First-principles data

TiGaInScO6 (space group R3)
functional: r2SCAN+rVV10
total magnetic moment per atom: 0.10 μ_B/atom

C11H18N4O2S2 (space group P-1)
functional: r2SCAN+rVV10 shifted to the HSE06 gap
refractive index n at 36° from [010] (λ = 589 nm): 1.70
principal refractive index at 589 nm (axis inclined 37° to c): 1.84
refractive index n at 29° from [100] (λ = 589 nm): 2.00

In2AlCrO6 (space group R3)
functional: r2SCAN+U
⟨q_Bader⟩(In): 1.96 e
⟨q_Bader⟩(Al): 2.59 e
⟨q_Bader⟩(Cr): 1.88 e
⟨q_Bader⟩(O): -1.40 e

Y2O2(SO4) (space group I-42m)
functional: r2SCAN meta-GGA
energy above the hull (EAH): 61 meV/atom
cohesive energy per atom: 6.03 eV/atom
density ρ: 4.45 g/cc

MoAl2O6 (space group Pbcn)
functional: r2SCAN+U
calculated energy band gap: 2.27 eV

Bi2NiCa6 (space group P-62m)
functional: r2SCAN+rVV10
total magnetic moment per atom: 0.00 μ_B/atom

Ir2Co3 (space group R-3m)
functional: r2SCAN with spin–orbit coupling
spin part of the magnetisation: 1.30 T

Ga2AuIrBa (space group P4/mmm)
functional: r2SCAN meta-GGA
mean Bader basin volume V_Bader of Ba: 27.2 Å³
mean Bader basin volume V_Bader of Ir: 24.0 Å³
mean Bader basin volume V_Bader of Au: 28.8 Å³
mean Bader basin volume V_Bader of Ga: 20.8 Å³

YMg11Pt (space group C2/m)
functional: r2SCAN meta-GGA
mean Bader basin volume V_Bader of Y: 22.1 Å³
mean Bader basin volume V_Bader of Mg: 13.6 Å³
mean Bader basin volume V_Bader of Pt: 74.0 Å³

beta-PbO (space group Pbcm)
functional: r2SCAN meta-GGA
Fröhlich-model mass m* of valence-band holes: 7.0 m_e
Fröhlich effective mass for electrons: 0.35 m_e

AuZr4C2 (space group Cmcm)
functional: r2SCAN meta-GGA
CIE L*: 70
redness (a*): 3
CIELAB yellow-blue coordinate b*: 1
CIELAB chroma: 3

Al2Mg2S2Se3 (space group P-3m1), uniaxially strained by -1.5% along [1-100]
functional: r2SCAN+D3(BJ)
min. optical phonon freq. at Γ (imag. as negative): 39.18 1/cm

IrRh2La6N (space group R3)
functional: r2SCAN meta-GGA
Fermi-level density of states: 0.37 per eV per atom

InTlK2I4 (space group P2/m)
functional: GAM
calculated minimum direct band gap: 2.553 eV

VSb2Se4 (space group C2/m), Vac_V (q = 0) center (site 2 of 2), calculated in a cell of 28 atoms
functional: PBEsol+DMFT
long-time d-shell moment in the paramagnet (maximum over sites): 3.024 Bohr magnetons
maximum instantaneous local moment of a d shell: 3.172 Bohr magnetons

NiSbF5 (space group P-1)
functional: r2SCAN+U
E_form: -2.33 eV/atom

Ag4Te2SeS5 (space group Amm2)
functional: r2SCAN+rVV10
Im ε_inter at ħω = 3 eV: 6.0
Im ε_inter at ħω = 5 eV: 5.1

CaPd3Zn2 (space group P6/mmm)
functional: r2SCAN meta-GGA
remark: metallic, and in good metals electrons carry most of the heat
Pugh's ratio B/G: 2.19
longitudinal wave velocity: 4.80 km/s
transverse sound velocity: 2.55 km/s
average sound velocity: 2.85 km/s
Debye temperature θD: 326 K
κ_min: 0.81 W m-1 K-1

GaAlZn2La2 (space group Cm)
functional: HSE06 hybrid DFT
E_form: -0.56 eV/atom

Cu2CsCl3 (space group Cmcm)
functional: r2SCAN+rVV10
average volume per atom: 24.7 Å3/atom
experimental value: volume = 26.32 Å³/atom (diffraction)

(10-17) TeF6 surface (space group R-3)
functional: r2SCAN+rVV10
E_surf: 0.12 J/m2

Ba2P7Cl (space group P21/m)
functional: r2SCAN+rVV10
specific heat capacity at constant volume cV (T = 298 K): 0.416 J g⁻¹ K⁻¹

amorphous Zr55Hf19Si16Ti10 oxide
functional: r2SCAN with HSE06's shift
remark: a learned potential made the glass
calculated Tauc-plot optical bandgap: 4.647 eV
RI at 633 nm: 2.086

La2MgIr4P3 (space group P-4m2), 193Ir Mössbauer spectrum
functional: r2SCAN meta-GGA
average Mössbauer isomer shift (IS) referenced to iridium metal: -0.02 mm/s

(10-1) MoSn2O6 surface (space group P2_1/c)
functional: r2SCAN meta-GGA
E_surf: 0.54 J/m2

ScCaSe2 (space group P4/mmm)
functional: DFT (PBEsol)
orientation-averaged ρλ product: 17.09 10⁻¹⁶ Ω m²
ρ0λ within the basal plane: 16.68 10⁻¹⁶ Ω m²
product of resistivity and electron mean free path along the c direction: 17.98 10⁻¹⁶ Ω m²
Poisson's ratio from the Hill-averaged bulk and shear moduli: 0.235
longitudinal sound velocity vl (polycrystalline): 5.279 km/s
aggregate shear-wave velocity VS: 3.106 km/s

OsI2F2 (space group Cmmm)
functional: r2SCAN+rVV10 shifted to the HSE06 gap
long-wavelength limit of the optical refractive index n∞: 2.53
high-frequency dielectric constant: 6.39
real part of the complex refractive index at 589 nm: 2.98
optical anisotropy Δn in the long-wavelength limit: 0.677
589 nm birefringence: 0.987
optical absorption edge at 1 μm⁻¹ (direct transitions only): 1.69 eV

SnVSe4 (space group C2/m)
functional: PBEsol+DMFT
long-time d-shell moment in the paramagnet (maximum over sites): 0.808 Bohr magnetons
maximum instantaneous local moment of a d shell: 1.975 Bohr magnetons
effective mass enhancement: 1.534

Al2Se3 (space group Cc), Dy_Al center, 4a site at x = 0.03, y = 0.25, z = 0.5, growth conditions giving the lowest defect formation energy
functional: r2SCAN+rVV10 with HSE06 band edges
formation energy with the Fermi level at midgap: 1.53 eV

Pt3NaB (space group P6/mmm)
functional: r2SCAN meta-GGA
Drude plasma energy: 5.4 eV
r.m.s. band velocity at the Fermi level: 0.78 ×10⁶ m/s
density of states at the Fermi level for both spins: 0.28 per eV per atom
electron–phonon mass-enhancement parameter λ: 0.21
electron–phonon transport coupling constant λtr: 0.21
energy below which phonons contribute 50% of the transport coupling constant λtr: 11 meV

AlCo5Ti4 (space group P4/mmm)
functional: r2SCAN meta-GGA
stiffness coefficient c11: 279 GPa
stiffness coefficient c12: 106 GPa
stiffness coefficient c13: 104 GPa
stiffness coefficient c33: 286 GPa
stiffness coefficient c44: 100 GPa
stiffness coefficient c66: 104 GPa

AlAg2Ca2 (space group Immm)
functional: r2SCAN meta-GGA
Fermi-level density of states: 0.39 per eV per atom